Computed values

V$_2$NbSe$_6$ (C2/m) | r²SCAN+rVV10 | E above hull: 37 meV/atom | E$_{coh}$: 4.54 eV/atom | electronic DOS g(E$_F$): 0.50 per eV per atom | γ$_{band}$: 10.53 mJ/(mol K²) | crystallographic density D$_x$: 5.64 g cm⁻³
Co$_2$RhNb (P4/mmm) | PET-OMAD-S (machine-learned potential) | softest optical mode frequency at q = 0 (negative if unstable): 156.1 cm-1 | mean linear thermal expansivity at 300 K: 3.851 10⁻⁶/K | macroscopic Grüneisen parameter at 300 K: 0.851 | heat capacity at constant pressure (300 K): 93.12 J/(mol K) | entropy (298.15 K): 114.64 J/(mol K)
SrLa2Au2 (P4/mbm) | DFT (r2SCAN) | E above hull: 56 meV/atom | E$_{coh}$: 3.97 eV/atom | electronic DOS g(E$_F$): 1.21 per eV per atom | γ$_{band}$: 14.30 mJ/(mol K²) | crystallographic density D$_x$: 8.36 g cm⁻³ | spin-orbit-corrected formation energy per atom: -0.697 eV/atom
Ru$_2$PtO$_6$ (P$\bar{3}$m1) | DFT (r2SCAN) | constant-volume heat capacity at 50 K: 15.3 J/(mol K) | constant-volume heat capacity at 100 K: 51.3 J/(mol K) | constant-volume heat capacity at 200 K: 117.9 J/(mol K) | constant-volume heat capacity at 298 K: 159.3 J/(mol K) | constant-volume heat capacity at 600 K: 204.3 J/(mol K) | constant-volume heat capacity at 1000 K: 216.9 J/(mol K)
Mo$_2$Cs$_3$Cl$_9$ (P6$_3$/mmc) | r²SCAN+U+rVV10 | constant-volume heat capacity at 50 K: 146 J/(mol K) | constant-volume heat capacity at 100 K: 241 J/(mol K) | constant-volume heat capacity at 200 K: 309 J/(mol K) | constant-volume heat capacity at 298 K: 330 J/(mol K) | constant-volume heat capacity at 600 K: 344 J/(mol K) | constant-volume heat capacity at 1000 K: 347 J/(mol K)
Al$_2$Na$_2$TeS$_3$ (C2) | r²SCAN+rVV10 | phonon contribution to the entropy (T = 50 K): 33.6 J/(mol K) | phonon contribution to the entropy (T = 100 K): 88.8 J/(mol K) | phonon contribution to the entropy (T = 200 K): 181.6 J/(mol K) | phonon contribution to the entropy (T = 298 K): 248.8 J/(mol K) | phonon contribution to the entropy (T = 600 K): 380.0 J/(mol K) | phonon contribution to the entropy (T = 1000 K): 479.2 J/(mol K)
D022 Al$_3$Ta | DFT (r2SCAN) | volume V at T = 300 K: 15.80 Å3/atom | theoretical density at a temperature of 300 K: 6.88 g cm⁻³ | static bulk modulus B$_0$: 143 GPa | volumetric elastic modulus at 0 K: 140 GPa | volumetric elastic modulus at 300 K: 138 GPa | isobaric heat capacity at 300 K: 88.8 J/(mol K); vs measured: volume = 15.75 Å³/atom (293 K, diffraction), density = 6.92 g/cm³ (X-ray density)
La8Sn5Te (I-4) | DFT (r2SCAN) | E above hull: 16 meV/atom | E$_{coh}$: 4.60 eV/atom | electronic DOS g(E$_F$): 0.70 per eV per atom | γ$_{band}$: 23.1 mJ/(mol K²) | crystallographic density D$_x$: 6.44 g cm⁻³ | spin-orbit-corrected formation energy per atom: -1.034 eV/atom